Calculated properties

BiNa2Se4Y in P2/m by hybrid DFT (HSE06) => calculated minimum direct band gap 2.454 eV
O4TiZn2 in Pbam, lattice parameters set to Zn2HfO4 values by hybrid DFT (HSE06) => calculated minimum direct band gap 3.776 eV [experiment: unstrained O4TiZn2 (cubic inverse spinel, Fd-3m): optical gap 3.56 eV (direct Tauc plot, phase assigned within multiphase powder, diffuse reflectance Tauc plot)]
AlInLi2S3Se in P1 by optB86b-vdW => calculated minimum direct band gap 2.684 eV
AgBiBr6Cs2 in Fm-3m, external pressure of 4 GPa by DFT-PBEsol => calculated minimum direct band gap 2.256 eV [experiment: AgBiBr6Cs2 (Fm-3m): smallest direct gap 2.5 eV (film, optical absorption)]
Mg3Zn3S4Se2 in P4mm, on the lattice of Mg3Cd3S4Se2 by BEEF-vdW => calculated minimum direct band gap 0.690 eV
Ba2BiLaO6 in C2/m by hybrid DFT (HSE06) => calculated minimum direct band gap 3.889 eV [experiment: optical gap 1.77 eV (monoclinic double perovskite, powder, diffuse reflectance)]
Cd3Zn2S2Te3 in Imm2 by HISS => calculated minimum direct band gap 1.863 eV, harmonic mean of the directional hole effective masses 0.348 m₀
Li2MgPbS4 in I-4 by HSE12s => calculated minimum direct band gap 2.645 eV
AlCl4Hg2In in Cm by hybrid DFT (HSE06) => calculated minimum direct band gap 1.398 eV, harmonic mean of the directional hole effective masses 0.164 m₀
ZrSnS2Se2 in P3m1, +2.4% biaxial strain in the (0001) plane by rev-vdW-DF2 => calculated minimum direct band gap 1.120 eV
K2Se2Zn in Ibam by DD-RSH-CAM => calculated minimum direct band gap 4.100 eV [experiment: band gap 3.4 eV (powder, diffuse reflectance)]
Cd3S2Te4Zn3 in P3m1, +3.38% shear deformation between [1-100] and [0001] by hybrid DFT (HSE06) => calculated minimum direct band gap 0.912 eV, energy difference ΔE with respect to the unstrained lattice 1.633 meV per atom, σ_shear 0.536 GPa
MgO16P4Pb2Zn in C2/m, lattice parameters set to MgZnSn2P4O16 values by hybrid DFT (HSE06) => calculated minimum direct band gap 2.941 eV
ordered Sr0.8Ca0.2O in I4/m, (110) face, 22.6 Å thick by r²SCAN+D4 => calculated minimum direct band gap 2.714 eV
In3Ga4P6As in Cm by hybrid DFT (HSE06) => calculated minimum direct band gap 1.790 eV
BeSSe2Zn2 in Imm2 by DFT-PBEsol => calculated minimum direct band gap 2.002 eV
ordered PbS0.8Se0.2 in I4/mmm by r²SCAN+rVV10 => calculated minimum direct band gap 0.535 eV
LaAgCdAs2 in P3m1, on the lattice of LaAgCdP2 by DD-r²SCANH => calculated minimum direct band gap 1.316 eV
BeCd3S4 in I-42m by PBEsol+D3(BJ)+SOC => calculated minimum direct band gap 1.523 eV
Al2GaIn3Sb6 in Pmm2 by GW (G0W0@r²SCAN) => calculated minimum direct band gap 0.966 eV
ordered Al0.5Ga0.5Te in Cm, ε_biax = +3% in the (001) plane by HSE06+D3 => calculated minimum direct band gap 1.120 eV, harmonic mean of the directional hole effective masses 0.313 m₀, energy difference ΔE with respect to the unstrained lattice 13.68 meV per atom, mean in-plane normal stress in the tension-positive convention 2.313 GPa
ordered In0.25Ga0.75Se in P2/m, nanosheet, layer count 2 by r²SCAN+D4 => calculated minimum direct band gap 1.862 eV
S2SeTeZn4 in Pm, ε_biax = -2.4% in the (001) plane by DFT-PBEsol => calculated minimum direct band gap 0.557 eV
gamma-O2Te in P2_12_12_1, uniaxially strained by +2% along [001], zero transverse strain by SG4 => calculated minimum direct band gap 3.042 eV [experiment: unstrained O2Te (alpha-O2Te (paratellurite), P41212): smallest direct gap 3.79 eV (powder, diffuse reflectance spectroscopy)]
InGaAl2P2Sb2 in P2, +2.4% biaxial strain in the (001) plane by M06 => calculated minimum direct band gap 1.214 eV
Ag2Cl6MgSn in R3 by PBE0 => calculated minimum direct band gap 5.136 eV, G_Hill 9.09 GPa, Young's modulus E in the Hill approximation 25.23 GPa, elastic modulus C11 54.75 GPa, elastic modulus C12 33.02 GPa, elastic modulus C13 30.68 GPa
CaSe4Y2 in Imma, (110) face, 11.6 Å thick by HSEsol+SOC => calculated minimum direct band gap 2.330 eV
MgS3SeZn3 in P3m1, lattice parameters set to CdZn3S3Se values by DD-RSH-CAM => calculated minimum direct band gap 3.393 eV
KNa2OPS3 in Cm, ε_biax = +4.5% in the (001) plane by r²SCAN+D3(BJ)-ATM => calculated minimum direct band gap 3.596 eV
Ba2BrN in R-3m by hybrid DFT (HSE06) => calculated minimum direct band gap 1.904 eV
t-HfO2, +0.8% [110] uniaxial strain by DFT-PBEsol => calculated minimum direct band gap 4.635 eV [experiment: unstrained HfO2 (monoclinic, P21/c): smallest direct gap 5.61 eV (powder, 300 K, diffuse reflectance)]
PtSe2 in R-3m, nanosheet, layer count 5 by HSE12s => calculated minimum direct band gap 1.292 eV